Calculated properties

At the r2SCAN meta-GGA level, ClCu$_6$O$_8$Y (Fm-3m, cubic) shows a plasma frequency ω$_p$ of 1.34 eV, a r.m.s. Fermi speed of 2.79 ×10⁵ m/s, a ρλ of 78.0 ×10⁻¹⁶ Ω m² and a current spin polarization of 100 %. At the r2SCAN meta-GGA level, AlHfPd$_6$ (P4/mmm, tetragonal) shows a shear modulus of 73.9 GPa, a Young's modulus of 196 GPa, a negative ratio of transverse to axial strain of 0.33, a calculated density of 11.6 g/cm³, an incompressibility K of 187 GPa and an elastic anisotropy index Aᵁ of 0.90. At the HSE06 hybrid DFT level, Al on Si's site in BaCa2Si3O9 (P-1) (site 2i at 0.38 0.4 0.78) (remark: further charges may be stable) shows a trap level E$_t$ − E$_v$ (0/−) of 0.97 eV and a trap depth E$_c$ − E$_t$ (0/−) of 5.54 eV. According to DFT (PBEsol), MgGa2Se4 (Fd-3m) (on the lattice of MgSc2Se4) has a lowest q = 0 optical phonon frequency ν$_{opt}$ (minus sign if imaginary) of 52.34 1/cm. At the HSE06 hybrid DFT level, a-Al–Mg–La–Si–O (25.4 at.% Al, 7 at.% Mg, 6.1 at.% La, 2.5 at.% Si and 59.1 at.% O) (remark: a learned potential made the glass) shows a computed bandgap energy with band tails included of 5.179 eV. According to DFT (PBEsol), C$_2$CrMoVW (P4mm, tetragonal) has an elastic stiffness c33 of 555.4 GPa, an elastic stiffness c44 of 145.8 GPa, a Poisson's ratio (Hill) of 0.253, a polycrystalline longitudinal sound velocity of 7.411 km/s, a speed of sound (shear waves, polycrystal) of 4.259 km/s and a Debye temperature from elastic wave velocities of 635.8 K. According to r2SCAN meta-GGA, HfMgP2 (R-3m) has a wavelength of the reflectance dip of 400 nm and a reflectance at the local minimum of the reflection spectrum of 27 %. At the r2SCAN meta-GGA level, Ba$_2$KOP (P4/mmm, tetragonal) shows an enthalpy of formation of -1.59 eV per atom. At the r²SCAN+rVV10 level, Ag$_3$P$_2$Rb$_3$ (R-3m, rhombohedral) shows an E above hull of 0.0 meV atom⁻¹, a cohesion energy of 2.77 eV per atom and a calculated density of 4.78 g/cm³. According to HSE06 hybrid DFT, Co_Ti substitutional defect at the Si$_{0.5}$Ge$_{0.5}$(001)/C49-TiSi$_2$(010) interface (1.62×10¹⁴/cm²) (remark: another sort of site lies lower; an idealized interface; the same calculation in r2SCAN failed its lab check) has a Schottky barrier height for electrons of 0.50 eV and a Schottky barrier height to p-type material, φ$_{Bp}$ of 0.43 eV. According to r2SCAN meta-GGA, C$_4$IrLa$_3$ (C2/m, monoclinic) has a shear modulus of 33.6 GPa, a Young's modulus of 90.7 GPa, a negative ratio of transverse to axial strain of 0.35, a calculated density of 7.56 g/cm³, an incompressibility K of 97.6 GPa and an elastic anisotropy index Aᵁ of 5.4. At the r2SCAN meta-GGA level, CoPdSc$_2$ (P4/mmm, tetragonal) shows a Fermi-level density of states of 0.41 per eV per atom. According to SevenNet-0 (machine-learned potential), the (110) surface of TiTaIn2 (P4/mmm) (6.2 Å film) has a specific surface energy of 1.23 J/m2. At the an estimate of Ce³⁺'s light (r²SCAN+U ΔSCF and a learned potential's force constants) level, Al$_3$Ca$_2$GaO$_8$ (Pm, monoclinic) shows a predicted Stokes shift ΔS of the Ce³⁺ activator of 0.23 eV and a predicted full width at half maximum of each of the two Ce³⁺ emission sub-bands at 300 K of 208 meV. At the r2SCAN meta-GGA level, PdPt6Cu5 (P2/m) shows a Re ε$_r$ at 633 nm wavelength of -15 and an optical dielectric constant (imaginary part, 633 nm) of 18. According to DFT (PBEsol), sodium hexafluorotantalate (NaTaF$_6$) (P4$_2$/mcm, tetragonal) has a hole effective mass (harmonic mean over directions) of 4.845 m₀, an elastic stiffness c11 of 45.99 GPa, an elastic stiffness c12 of 17.03 GPa, an elastic stiffness c13 of 14.80 GPa and an elastic stiffness c33 of 38.17 GPa. According to r²SCAN+rVV10, Br$_2$CaI$_2$K$_2$ (Immm, orthorhombic) has an electron effective mass m* of 0.56 m₀. According to CCSD(T) embedded in RPA+, migration of the indium interstitial in gallium nitride (GaN) (wurtzite, charge state +3) (remark: In r2SCAN a form with the displaced host atom further from the guest, or the host further rearranged, lies up to 0.3 eV below the lowest compact form; this method missed its lab check) has a migration energy within the (0 0 1) plane of 1.14 eV. At the r2SCAN meta-GGA level, Au$_2$In$_5$Sr$_4$ (P2/m, monoclinic) shows an enthalpy of formation of -0.58 eV per atom. According to r²SCAN+U, InMoO4 (Cmmm) (remark: without LO-TO splitting) has a highest optical phonon frequency at Γ of 801 1/cm. At the DFT (PBEsol) level, Ni2Ag4Cu3Sn3 (P3m1) shows a V/N of 15.6 A^3/atom. According to HSE06 hybrid DFT, Li3LaU2Se6 (C2/m) has a computed bandgap of 0.68 eV. According to PBE0, Al$_2$SSe$_2$ (I4$_1$md, tetragonal) (under uniaxial strain of -2.4% in the [110] direction) has a computed bandgap of 4.27 eV. At the r2SCAN meta-GGA level, Ag$_2$Br$_6$Hg$_7$P$_8$ (C2/m, monoclinic) shows an electric field gradient (EFG) V$_{zz}$ at silver nuclei of -6.29 ×10²¹ V/m² and a η$_Q$(Ag) of 0.46. According to r2SCAN meta-GGA, SrCaTi2N4 (P4mm) has a bulk modulus of 137 GPa. According to r2SCAN meta-GGA, the (02-21) surface plane of Ag$_6$Ba$_2$Cd$_8$Pt$_3$ (R-3m, rhombohedral) has a WF of 3.58 eV. According to r2SCAN meta-GGA, B$_2$Ru$_5$TaZr$_2$ (P4/mbm, tetragonal) has a nearest-neighbour bond length d(Ru–B) of 2.22 Å, a nearest-neighbour bond length d(Ta–Ru) of 2.66 Å and a nearest-neighbour bond length d(Zr–B) of 2.72 Å. At the r2SCAN meta-GGA level, Ga$_6$N$_5$O (P3m1, trigonal) shows a calculated density of 5.99 g/cm³, an E$_{compound}$ − E$_{competing}$ phases of 51 meV atom⁻¹ and a cohesion energy of 4.44 eV per atom. According to r2SCAN meta-GGA, CaF$_6$Sn (R-3, rhombohedral) (remark: without LO-TO splitting) has a highest optical phonon frequency at Γ of 614 1/cm. According to vdW-DF-cx, PtS$_2$Se$_2$Ta (Pm, monoclinic) has a computed bandgap of 0.00 eV. At the r2SCAN meta-GGA level, Rh$_4$Sb$_{12}$Sr (Im-3, cubic) shows a frequency of the uppermost Sb NQR line of 50.7 MHz. According to PBEsol+DMFT, Cu$_2$GaMnSe$_4$ (Fmm2, orthorhombic) has a max. long-lived d moment (PM state) of 4.237 Bohr magnetons and a largest instantaneous d-shell moment m$_{inst}$ of 4.313 Bohr magnetons.